Calculations on CrGa (R-3m) with DFT-PBEsol yield a maximum on-site magnetic moment of 1.18 μ_B, a magnetization of 0.10 T and an absolute value of the spin polarization at EF of 20 %.
With DFT-r2SCAN, we obtain for a dilute Mn impurity in Cu3Au-type Pt3Cr (remark: it replaces Cr) a solution energy E_sol at solute saturation of 0.03 eV, a volume change ΔV of 0.6 Å³ per solute atom and a solute magnetic moment of 4.1 μ_B.
Calculations on Fm-3m Rh2P(100) on P42/mnm RuO2(110), fit 2 with r²SCAN+rVV10 yield an interfacial work of separation of 2.40 J/m2, a minimum interfacial distance of 1.88 Å and a contact potential Vc of -0.962 eV.
With DFT-r2SCAN, we obtain for hexagonal Cu5Gd a stiffness matrix element C11 of 172 GPa, a stiffness matrix element C12 of 90.2 GPa, a stiffness matrix element C13 of 91.8 GPa, a stiffness matrix element C33 of 202 GPa and a stiffness matrix element C44 of 47.4 GPa.
With r²SCAN+U, we obtain for MgVO5P (P-1) a mean-field ordering temperature of 88 K, a Curie–Weiss temperature of 88 K, a magnon band width of 47 meV, a spin wave stiffness parameter Dsw of 5.7 meV Å² and an Aex of 0.05 pJ/m.
Calculations on PtCuLa2O6 (C2/m) with r²SCAN shifted to the HSE06 gap yield a refractive index at 589 nm nearly normal to the bc plane of 2.43, a refractive index nb at 589 nm of 2.54 and a refractive index at 9° from [001] at a wavelength of 589 nm of 2.68.
With DFT-r2SCAN, we obtain for Sn2PtIr (P-3m1) a C_abs/V of a small sphere in water (400–700 nm) of 19 μm²/μm³ and a C_abs/V of a small sphere in water (700–1350 nm) of 7.3 μm²/μm³.
Calculations on nickel pyrovanadate (C2/m) with r²SCAN+U shifted to the HSE06 gap yield a photon energy hν at the 1 per micron onset of direct absorption of 3.35 eV, a calculated absorption onset energy minus bandgap of 0.12 eV, a photon energy hν at the 10 per micron onset of direct absorption of 3.39 eV, a 589 nm absorption coefficient due to k-conserving transitions of 0.00 per μm and a η_max of an ideal 0.5 μm thick solar cell (direct transitions only) of 1.9 %.
Calculations on C18H20O2 (P-1) with r²SCAN+rVV10 yield an E above hull of 132 meV/atom, a cohesive energy (E_coh) of 4.94 eV/atom and a mass per unit volume of 1.33 g/cm3.
Calculations on a (010) film of MnCr2TaO8 (about 10 Å thick (on the ordered crystal's own axes), with Se for the outermost O) with DFT-r2SCAN yield a magnetic moment per atom of 0.72 μB per atom.
With DFT-r2SCAN, we obtain for Ti6O (P-31m) (+1.2% uniaxial strain along [0001]) a cell parameter a of 5.090 Å, a unit cell dimension c of 4.784 Å, a mass per unit volume of 4.691 g/cm3, an avg. NN distance rNN of 2.093 Å, a minimum first-shell distance around O of 2.093 Å and a largest O–ligand distance in the first coordination shell of 2.093 Å. Measurements on unstrained Ti6O (P-31m) find a = 5.13, c = 4.74 Å (diffraction).
With r²SCAN+rVV10 with HSE06 band edges, we obtain for substitutional La on the Bi site (La(Bi)) in alpha-Bi2O5Se (Wyckoff 8d, x = 0.11, y = 0.09, z = 0.47, optimal growth conditions for forming this defect) (remark: Its formation energy is below zero at every Fermi level, so either the crystal takes up this defect in bulk, or a competing phase that would limit it isn't listed) a defect formation enthalpy with the Fermi energy at midgap of -0.12 eV.